formula	space group	theory	energy of formation [eV per atom]	experimental value
tetragonal BiNa$_2$Sb	#123	r2SCAN+rVV10	-0.40	-
La2(N2)(CN2)	R-3m	r2SCAN+rVV10	-0.98	-
NiCuSn2	P-3m1	DFT-PBEsol	-0.19	-
trigonal CaBGeH	#156	DFT-PBEsol	-0.36	-
orthorhombic VNbGdN$_4$	#38	DFT-r2SCAN	-1.30	-
MnV2O5	Cmcm	DFT-r2SCAN	-2.48	-
triclinic Be$_2$H$_7$P$_3$O$_7$	#1	DFT-PBE	-1.38	-
trigonal Sn$_2$K$_2$Si$_2$O$_7$	#164	r2SCAN+rVV10	-2.45	-
rhombohedral RhGe$_3$P$_3$	#160	DFT-r2SCAN	-0.22	-
KCuZn2S3	P42/mmc	DFT-r2SCAN	-0.85	-
stannite-type SnFeAg$_2$S$_4$	-	DFT-PBE	-0.26	formation enthalpy = -345.3 kJ/mol (powder, 298 K, solid-state EMF at 450-514 K)
tetragonal Nb$_2$Ta	#139	DFT-PBEsol	-0.01	-
cubic OsZr	#221	PET-OMAD-S (machine-learned potential)	-0.52	-
cubic SnAuCaLi	#216	DFT-PBEsol	-0.66	-
tetragonal HgBaGeTe$_4$	#82	r2SCAN+rVV10	-0.68	-
trigonal Dy$_2$O$_2$Se	#164	DFT-r2SCAN	-3.46	-
Rb3AgC4	R-3m	DFT-r2SCAN	0.26	-
KGdPd4	F-43m	DFT-r2SCAN	-0.45	-
tetragonal Pt$_2$PrB$_2$C	#139	r2SCAN+rVV10	-0.70	-
tetragonal Ni$_2$Li$_2$GeSi	#99	DFT-r2SCAN	-0.35	-
Zn(OH)2	P212121	DFT-PBE	-1.20	formation enthalpy = -641.9 kJ/mol (single crystal, 298 K)
rhombohedral InAuO$_2$	#166	DFT-PBEsol	-1.04	-
Sr2CrVO6	Fm-3m	r2SCAN+rVV10	-3.00	-
orthorhombic AgCs$_2$F$_4$	#64	DFT-PBE	-2.10	-